Simulation summary

Q: What does HSE06 give for orthorhombic In2STe2 (Imm2)?
A: The E_form is -0.48 eV atom⁻¹.

Q: What does r²SCAN give for Sc5NiRu4 (P4/mmm)?
A: The net magnetization is 0.00 μB/atom.

Q: What does r2SCAN with HSE06 band edges give for the point defect Vac_Cu in monoclinic In2ZnCu2S5 (Cm) (under growth conditions most conducive to the defect, on the 2a site at (0.2, 0, 0.2))?
A: The formation energy (E_F = E_g/2) is 0.05 eV.

Q: What does r²SCAN give for Y4GaGe3 (Pmm2)?
A: The wavelength of the dip in R(λ) is 740 nm and the dip reflectivity R_dip is 37 %.

Task: estimate the WC result for γ-lead tetragermanate.
Answer: V/N 12.9 Å3/atom
When it is measured, the volume is 12.59 Å³/atom (diffraction).

Task: estimate the HSE06 result for monoclinic TaCa2N3 (C2/c) (remark: without LO-TO splitting).
Answer: maximum zone-center phonon frequency (no LO-TO splitting) 790 1/cm

Q: What does r2SCAN+rVV10 with HSE06 band edges give for the point defect Vac_Sr in monoclinic BiSr4I5 (C2/m) (Wyckoff position 4i (0.17, 0, 0.11), at the chemical potential limit that most favours the defect) (remark: further charges may be stable)?
A: The charge-state -1 formation energy (E_F at the VB maximum) is 2.43 eV and the charge-state -2 formation energy (E_F at the VB maximum) is 3.52 eV.

Q: What does HSE06 give for the point defect Be_Si in a-SiN1.333 (site-averaged) (remark: this method missed its lab check in oxides; a learned potential made the glass)?
A: The vertical charge transition level above the VBM, charge -1 to -2 is 2.33 eV and the E_CBM − ε_vert(-1→-2) is 1.88 eV.

Task: estimate the PBE0 result for Ti on Zr's site next to interstitial O in monoclinic ZrO2 (P21/c).
Answer: association energy for (Ti_Zr-O_i)^{+2} formed from Ti_Zr^{0} + O_i^{+2} (energy released on pairing) 0.40 eV, association energy for (Ti_Zr-O_i)^{+1} formed from Ti_Zr^{0} + O_i^{+1} (energy released on pairing) 0.38 eV, association energy for (Ti_Zr-O_i)^{0} formed from Ti_Zr^{0} + O_i^{0} (energy released on pairing) 0.04 eV and association energy for (Ti_Zr-O_i)^{-2} formed from Ti_Zr^{0} + O_i^{-2} (energy released on pairing) 0.28 eV

Q: What does HSE06 give for O vacancy in amorphous HfSiO4 (mean over sites) (remark: this method missed its lab check; a learned potential made the glass; only 6 of 12 sites gave a value)?
A: The vertical charge transition level above the VBM, charge +2 to +1 is 5.45 eV and the E_CBM − ε_vert(+2→+1) is 0.49 eV.

Q: What does HSE06 + spin-orbit coupling give for a GaSb0.3125As0.6875/Ga0.6875Al0.3125As heterostructure on a (110) In0.625Al0.375P substrate?
A: The CBO (Ga0.6875Al0.3125As − GaSb0.3125As0.6875) is 0.055 eV, the VBO (GaSb0.3125As0.6875 − Ga0.6875Al0.3125As) is 0.540 eV, the calculated band gap E_g of GaSb0.3125As0.6875 is 0.891 eV and the calculated band gap E_g of Ga0.6875Al0.3125As is 1.486 eV.

Task: estimate the r2SCAN+rVV10 result for orthorhombic CdHg2S3 (Cmc2_1) (temperature: 300 K).
Answer: phononic part of the thermal conductivity 0.56 W/(m K), isotope-pure lattice thermal conductivity (LTC) 0.56 W/(m K), lattice thermal conductivity κ_L for 100 nm grains 0.50 W/(m K), lattice contribution to the thermal diffusivity 0.37 mm²/s, C_V 1.53 MJ/(m³ K) and heat-capacity-weighted anharmonic linewidth-to-frequency ratio in percent 7.1